Simulation summary

r2SCAN predicts that cubic Pd2ZnAl (Fm-3m) has a shear modulus G of 42.6 GPa, an E of 118 GPa, a Poisson ratio of 0.38, a volumetric mass density of 9.02 g/cm^3, an incompressibility K of 167 GPa and a universal elastic anisotropy index of 5.3.
r2SCAN gives monoclinic Cs3PuO4(OH)2·H2O (P21/c) a shear modulus G of 9.1 GPa, an E of 24.5 GPa, a Poisson ratio of 0.34, a volumetric mass density of 5.10 g/cm^3, an incompressibility K of 25.0 GPa and a universal elastic anisotropy index of 0.26.
r2SCAN predicts that half-Heusler TiRhSb has a shear modulus G of 62.0 GPa, an E of 164 GPa, a Poisson ratio of 0.32, a volumetric mass density of 7.96 g/cm^3, an incompressibility K of 155 GPa and a universal elastic anisotropy index of 0.04.
r2SCAN+rVV10 predicts that orthorhombic C8H8Cl4N4Zn (Cmcm) has a shear modulus G of 7.2 GPa, an E of 19.2 GPa, a Poisson ratio of 0.34, a volumetric mass density of 2.06 g/cm^3, an incompressibility K of 19.0 GPa and a universal elastic anisotropy index of 1.9.
When FeSb2 (marcasite, Pnnm) is measured, the density is 8.27 g/cm³ (from X-ray cell). When FeSb2 (orthorhombic marcasite-type, Pnnm) is measured, the bulk modulus is 84 GPa (high-pressure compression experiment). r2SCAN predicts that tetragonal FeSb2 (I4/mcm) has a shear modulus G of 29.0 GPa, an E of 77.5 GPa, a Poisson ratio of 0.34, a volumetric mass density of 8.07 g/cm^3, an incompressibility K of 78.8 GPa and a universal elastic anisotropy index of 1.0.
r2SCAN gives Sc2ZrZn3 (P-3m1) a shear modulus G of 47.4 GPa, an E of 121 GPa, a Poisson ratio of 0.28, a volumetric mass density of 5.67 g/cm^3, an incompressibility K of 90.6 GPa and a universal elastic anisotropy index of 2.3.
r2SCAN+rVV10 gives HgTeSe2 (C2/m) a shear modulus G of 18 GPa and an E of 45 GPa.
r2SCAN gives tetragonal Sc2FeGa8 (P4/mmm) a shear modulus G of 53.9 GPa, an E of 134 GPa, a Poisson ratio of 0.25, a volumetric mass density of 6.48 g/cm^3, an incompressibility K of 88.9 GPa and a universal elastic anisotropy index of 0.11.
r2SCAN gives double perovskite NaBa2ReO6 a shear modulus G of 53.5 GPa, an E of 135 GPa, a Poisson ratio of 0.26, a volumetric mass density of 6.74 g/cm^3, an incompressibility K of 93.8 GPa and a universal elastic anisotropy index of 0.02.
r2SCAN gives BaIrZn2 (Cmcm) a shear modulus G of 20.4 GPa, an E of 54.3 GPa, a Poisson ratio of 0.33, a volumetric mass density of 8.30 g/cm^3, an incompressibility K of 52.8 GPa and a universal elastic anisotropy index of 1.2.
r2SCAN+rVV10 predicts that rhombohedral LaYAsS (R3m) has a shear modulus G of 51.2 GPa, an E of 128 GPa, a Poisson ratio of 0.25, a volumetric mass density of 5.57 g/cm^3, an incompressibility K of 84.1 GPa and a universal elastic anisotropy index of 1.1.
r2SCAN+rVV10 predicts that GaSn2Bi (I-42d) has a shear modulus G of 21.9 GPa, an E of 56.4 GPa, a Poisson ratio of 0.29, a volumetric mass density of 6.44 g/cm^3, an incompressibility K of 44.1 GPa and a universal elastic anisotropy index of 0.47.
r2SCAN gives hexagonal LuRh3B2 (P6/mmm) a shear modulus G of 115 GPa, an E of 295 GPa, a Poisson ratio of 0.29, a volumetric mass density of 10.9 g/cm^3, an incompressibility K of 232 GPa and a universal elastic anisotropy index of 0.20.
r2SCAN predicts that HfRh2Pd (P4/mmm) has a shear modulus G of 110 GPa, an E of 283 GPa, a Poisson ratio of 0.29, a volumetric mass density of 13.4 g/cm^3, an incompressibility K of 224 GPa and a universal elastic anisotropy index of 0.47.
r2SCAN gives brannerite-type ZnV2O6 (C2/m) a shear modulus G of 37 GPa and an E of 93 GPa.
r2SCAN predicts that tetragonal SrMg2Ir2B (P4/mmm) has a shear modulus G of 62.0 GPa, an E of 152 GPa, a Poisson ratio of 0.23, a volumetric mass density of 7.89 g/cm^3, an incompressibility K of 81.2 GPa and a universal elastic anisotropy index of 1.0.
In experiments on In2S3 (I41/amd), the density is 4.63 g/cm³ and the bulk modulus is 57 GPa (powder, 300 K, synchrotron X-ray diffraction in a diamond anvil cell). r2SCAN+rVV10 predicts that tetragonal In2S3 (I41md) has a shear modulus G of 11.8 GPa, an E of 29.9 GPa, a Poisson ratio of 0.27, a volumetric mass density of 3.63 g/cm^3, an incompressibility K of 21.3 GPa and a universal elastic anisotropy index of 1.8.
r2SCAN predicts that Sc2Ir6B (Fm-3m) has a shear modulus G of 143 GPa, an E of 363 GPa, a Poisson ratio of 0.27, a volumetric mass density of 16.2 g/cm^3, an incompressibility K of 269 GPa and a universal elastic anisotropy index of 0.03.
r2SCAN gives triclinic La4Zr3O12 (P-1) a shear modulus G of 66.3 GPa, an E of 174 GPa, a Poisson ratio of 0.31, a volumetric mass density of 5.96 g/cm^3, an incompressibility K of 153 GPa and a universal elastic anisotropy index of 0.23.
r2SCAN+rVV10 gives orthorhombic Ba2OS (Pmmn) a shear modulus G of 20 GPa and an E of 53 GPa.
r2SCAN+rVV10 gives MoIn31Sn15SbTe16 (P1) a shear modulus G of 16 GPa and an E of 41 GPa.
r2SCAN+rVV10 gives LiMgAsO4 (Pnma) a shear modulus G of 60 GPa and an E of 147 GPa.
r2SCAN+rVV10 gives orthorhombic Rb2Te2 (Pbam) a shear modulus G of 10.9 GPa, an E of 27.0 GPa, a Poisson ratio of 0.24, a volumetric mass density of 4.58 g/cm^3, an incompressibility K of 17.0 GPa and a universal elastic anisotropy index of 0.11.
r2SCAN gives cubic YRhPdIn (F-43m) a shear modulus G of 19.1 GPa, an E of 54.5 GPa, a Poisson ratio of 0.43, a volumetric mass density of 9.21 g/cm^3, an incompressibility K of 126 GPa and a universal elastic anisotropy index of 15.
PBEsol predicts that cubic Ni23B6 (Fm-3m) has a shear modulus G of 97 GPa and an E of 258 GPa.
r2SCAN gives tetragonal Ti8NiZn3 (P4/mmm) a shear modulus G of 58 GPa and an E of 152 GPa.
r2SCAN+U predicts that monoclinic InVF4 (C2/c) has a shear modulus G of 22.1 GPa, an E of 54.5 GPa, a Poisson ratio of 0.23, a volumetric mass density of 4.53 g/cm^3, an incompressibility K of 33.9 GPa and a universal elastic anisotropy index of 2.4.
r2SCAN predicts that orthorhombic Y7Ni2Te2 (Imm2) has a shear modulus G of 30.6 GPa, an E of 78.8 GPa, a Poisson ratio of 0.29, a volumetric mass density of 5.63 g/cm^3, an incompressibility K of 61.5 GPa and a universal elastic anisotropy index of 0.20.
r2SCAN+U gives triclinic CaV2O4 (P1) a shear modulus G of 39.3 GPa, an E of 109 GPa, a Poisson ratio of 0.38, a volumetric mass density of 4.04 g/cm^3, an incompressibility K of 148 GPa and a universal elastic anisotropy index of 2.6.
r2SCAN gives rhombohedral Li2Cd2O3 (R-3m) a shear modulus G of 54 GPa and an E of 142 GPa.
r2SCAN predicts that tetragonal LaNiRhGa2 (P4/nmm) has a shear modulus G of 40.3 GPa, an E of 108 GPa, a Poisson ratio of 0.34, a volumetric mass density of 8.14 g/cm^3, an incompressibility K of 115 GPa and a universal elastic anisotropy index of 0.06.
r2SCAN predicts that Zr3Ti6SbO20 (P1) has a shear modulus G of 75 GPa and an E of 196 GPa.